Formula; Symmetry; Case; Theory; Remark; Result; experiment
AlPTe4; #112; at T = 300 K; r2SCAN+rVV10; -; "phonon thermal conductivity (κph) 0.83 W m-1 K-1; κ_lat without phonon-isotope scattering 0.83 W m-1 K-1; lattice thermal conductivity at a crystallite size of 100 nm 0.66 W m-1 K-1; lattice thermal diffusivity (D_lat) 0.74 mm²/s; volumetric specific heat at constant volume 1.11 MJ/(m³ K); heat-capacity-weighted anharmonic phonon linewidth as a percentage of frequency 2.9"; -
R-Nb2O5; #12; -; r2SCANh; -; E_form -2.90 eV per atom; Nb2O5 (phase not stated): formation enthalpy = -462.96 kcal/mol (298 K)
Hf4Ir5Mg; #123; -; r²SCAN; -; "average Mg Bader charge 1.61 e; average Hf Bader charge 1.79 e; average Ir Bader charge -1.76 e"; -
Te3Y5; #193; -; r2SCAN+rVV10; -; "hyperbolic bandwidth 0.00 eV; average interband dielectric loss factor ε″ over the 800–2500 nm band 36"; -
GeNi2Sc5; #140; -; r²SCAN; -; "unscreened free-electron (Drude) plasma energy 2.15 eV; smallest eigenvalue of the unscreened plasma frequency tensor 2.00 eV; ħω of the lowest plasmon 14.08 eV; localized surface plasmon resonance quality factor −ε1/ε2 at 633 nm 0.14; solar absorptance of an opaque sample 44 %; T_vis of a 10 nm film 31 %"; -
Fe2GeO5(0 1 1) surface; #2; O termination above O and Fe; r2SCAN+U; -; outward relaxation of surface O atoms relative to the slab center -0.12 Å; -
CdO5Zn4; #139; biaxial ε∥ = -1%, (001) plane; HSE; -; "lattice parameter a 3.093 Å; c 22.03 Å; theoretical density 7.152 g/cm³; average nearest-neighbor distance ⟨dNN⟩ 2.110 Å; shortest Zn–neighbor distance in the first coordination shell 2.085 Å; longest Zn–neighbour distance in the first coordination sphere 2.357 Å"; -
Ni; Fm-3m; -; r²SCAN; metallic, and in good metals electrons carry most of the heat; "electronic contribution to the thermal conductivity (WF law, PBEsol, 300 K) 430 W m-1 K-1; bulk/shear modulus ratio 2.01; compressional wave velocity 6.29 km s⁻¹; transverse speed of sound 3.44 km s⁻¹; vm 3.83 km s⁻¹; Debye temperature 521 K; minimum phonon thermal conductivity 1.5 W m-1 K-1"; longitudinal speed of sound = 5814 m/s (polycrystal, hard), transverse speed of sound = 3 km/s (isotropic), mean speed of sound = 3.367 km/s (Debye average of CRC Handbook measured speeds), Debye temperature = 450 K (face-centered cubic, calorimetric, low-temperature specific heat)